Computed values

Calculations on NaLi5F6 in P-3m1 with PBEsol, harmonic yield a ratio of upper to lower edge frequency of the lowest phonon band gap (PBEsol, 1 if no gap) of 1, a phonon zero-point energy (ZPE) with the PBEsol functional of 55.1 meV per atom, a PBEsol vibrational entropy S_vib at 298 K of 238 J/(mol K) and an isochoric heat capacity at T = 298 K from harmonic lattice dynamics (DFT-PBEsol) of 251 J/(mol K).

Calculations on ThFeNi2Pt2 in Cmmm with PBEsol, harmonic yield a ratio of upper to lower edge frequency of the lowest phonon band gap (PBEsol, 1 if no gap) of 1, a phonon zero-point energy (ZPE) with the PBEsol functional of 29.0 meV per atom and a PBEsol vibrational entropy S_vib at 298 K of 216.0 J/(mol K).

Calculations on MgTcB4 in Immm with PBEsol, harmonic yield a ratio of upper to lower edge frequency of the lowest phonon band gap (PBEsol, 1 if no gap) of 1.14, a phonon zero-point energy (ZPE) with the PBEsol functional of 96.2 meV per atom, a PBEsol vibrational entropy S_vib at 298 K of 72.6 J/(mol K) and an isochoric heat capacity at T = 298 K from harmonic lattice dynamics (DFT-PBEsol) of 91.8 J/(mol K).

Calculations on Ru2ZnSi in Fm-3m (element: Zn) with PBEsol, harmonic yield a ratio of upper to lower edge frequency of the lowest phonon band gap (PBEsol, 1 if no gap) of 1, a phonon zero-point energy (ZPE) with the PBEsol functional of 38.0 meV per atom, a PBEsol vibrational entropy S_vib at 298 K of 113.2 J/(mol K), a Zn-projected mean phonon frequency from PBEsol of 216 1/cm, a PBEsol ⟨F⟩ of Zn of 196 N/m and a PBEsol rms displacement of Zn along one axis at 0 K of 0.0373 Å.

With PBEsol, harmonic, we obtain for Na2CaPbO4 in P2/c a ratio of upper to lower edge frequency of the lowest phonon band gap (PBEsol, 1 if no gap) of 1, a phonon zero-point energy (ZPE) with the PBEsol functional of 49.6 meV per atom, a PBEsol vibrational entropy S_vib at 298 K of 189.6 J/(mol K) and an isochoric heat capacity at T = 298 K from harmonic lattice dynamics (DFT-PBEsol) of 171.2 J/(mol K).

With PBEsol, harmonic, we obtain for CrV4CN4 in Amm2 a ratio of upper to lower edge frequency of the lowest phonon band gap (PBEsol, 1 if no gap) of 1, a phonon zero-point energy (ZPE) with the PBEsol functional of 90.2 meV per atom, a PBEsol vibrational entropy S_vib at 298 K of 103 J/(mol K) and an isochoric heat capacity at T = 298 K from harmonic lattice dynamics (DFT-PBEsol) of 161 J/(mol K).

Calculations on NaCl-type thorium monosulfide (ThS) with PBEsol, harmonic yield a ratio of upper to lower edge frequency of the lowest phonon band gap (PBEsol, 1 if no gap) of 2.58, a phonon zero-point energy (ZPE) with the PBEsol functional of 36.0 meV per atom, a PBEsol vibrational entropy S_vib at 298 K of 65.8 J/(mol K) and an isochoric heat capacity at T = 298 K from harmonic lattice dynamics (DFT-PBEsol) of 45.6 J/(mol K). In experiments on ThS (Fm-3m), the standard entropy is 69.8 J/(mol K) (cubic, 298 K) and the heat capacity is 47.72 J/(mol K) (298.15 K, adiabatic calorimetry).

With PBEsol, harmonic, we obtain for RbWMo2S3 in Pm a ratio of upper to lower edge frequency of the lowest phonon band gap (PBEsol, 1 if no gap) of 1.04, a phonon zero-point energy (ZPE) with the PBEsol functional of 38.2 meV per atom and a PBEsol vibrational entropy S_vib at 298 K of 211.4 J/(mol K).

With PBEsol, harmonic, we obtain for Li3NiCoO5 in P-1 (element: Li) a ratio of upper to lower edge frequency of the lowest phonon band gap (PBEsol, 1 if no gap) of 1, a phonon zero-point energy (ZPE) with the PBEsol functional of 75.6 meV per atom, a PBEsol vibrational entropy S_vib at 298 K of 137 J/(mol K), a Li-projected mean phonon frequency from PBEsol of 365 1/cm, a PBEsol ⟨F⟩ of Li of 57 N/m and a PBEsol rms displacement of Li along one axis at 0 K of 0.0845 Å.

With PBEsol, harmonic, we obtain for NaInTe2 in I4/mcm (element: Na) a ratio of upper to lower edge frequency of the lowest phonon band gap (PBEsol, 1 if no gap) of 1, a phonon zero-point energy (ZPE) with the PBEsol functional of 17.4 meV per atom, a PBEsol vibrational entropy S_vib at 298 K of 194.4 J/(mol K), an isochoric heat capacity at T = 298 K from harmonic lattice dynamics (DFT-PBEsol) of 97.6 J/(mol K), a Na-projected mean phonon frequency from PBEsol of 89 1/cm and a PBEsol rms displacement of Na along one axis at 298 K of 0.243 Å.

Calculations on CaZr(BO3)2 (calcium zirconium borate) in R-3c with PBEsol, harmonic yield a ratio of upper to lower edge frequency of the lowest phonon band gap (PBEsol, 1 if no gap) of 1.06, a phonon zero-point energy (ZPE) with the PBEsol functional of 93.6 meV per atom, a PBEsol vibrational entropy S_vib at 298 K of 162 J/(mol K) and an isochoric heat capacity at T = 298 K from harmonic lattice dynamics (DFT-PBEsol) of 162 J/(mol K).

With PBEsol, harmonic, we obtain for TlAgI2 in I4/mcm (element: Tl) a ratio of upper to lower edge frequency of the lowest phonon band gap (PBEsol, 1 if no gap) of 1, a phonon zero-point energy (ZPE) with the PBEsol functional of 11.4 meV per atom, a PBEsol vibrational entropy S_vib at 298 K of 238.0 J/(mol K), an isochoric heat capacity at T = 298 K from harmonic lattice dynamics (DFT-PBEsol) of 98.8 J/(mol K), a Tl-projected mean phonon frequency from PBEsol of 35 1/cm and a PBEsol rms displacement of Tl along one axis at 298 K of 0.212 Å.

Calculations on K2NiH6 in Fm-3m with PBEsol, harmonic yield a ratio of upper to lower edge frequency of the lowest phonon band gap (PBEsol, 1 if no gap) of 1.99, a phonon zero-point energy (ZPE) with the PBEsol functional of 137.7 meV per atom, a PBEsol vibrational entropy S_vib at 298 K of 149.4 J/(mol K) and an isochoric heat capacity at T = 298 K from harmonic lattice dynamics (DFT-PBEsol) of 119.7 J/(mol K).

Calculations on NaCaNi4As4 in P4/nmm (element: Ni) with PBEsol, harmonic yield a ratio of upper to lower edge frequency of the lowest phonon band gap (PBEsol, 1 if no gap) of 1, a phonon zero-point energy (ZPE) with the PBEsol functional of 31.0 meV per atom, a PBEsol vibrational entropy S_vib at 298 K of 338 J/(mol K), an isochoric heat capacity at T = 298 K from harmonic lattice dynamics (DFT-PBEsol) of 235 J/(mol K), a Ni-projected mean phonon frequency from PBEsol of 161 1/cm and a PBEsol rms displacement of Ni along one axis at 298 K of 0.110 Å.

With PBEsol, harmonic, we obtain for NiO (nickel(II) oxide) in Fm-3m a ratio of upper to lower edge frequency of the lowest phonon band gap (PBEsol, 1 if no gap) of 1, a phonon zero-point energy (ZPE) with the PBEsol functional of 52.1 meV per atom, a PBEsol vibrational entropy S_vib at 298 K of 42.6 J/(mol K) and an isochoric heat capacity at T = 298 K from harmonic lattice dynamics (DFT-PBEsol) of 42.4 J/(mol K). Experimentally, it has a standard entropy of 9.1 cal/(mol K) (298 K, nonstoichiometric compound) and a heat capacity of 44.3 J/(mol K) (298 K).

With PBEsol, harmonic, we obtain for NaDyPb2 in P4/mmm a ratio of upper to lower edge frequency of the lowest phonon band gap (PBEsol, 1 if no gap) of 1, a phonon zero-point energy (ZPE) with the PBEsol functional of 15.1 meV per atom and a PBEsol vibrational entropy S_vib at 298 K of 206.8 J/(mol K).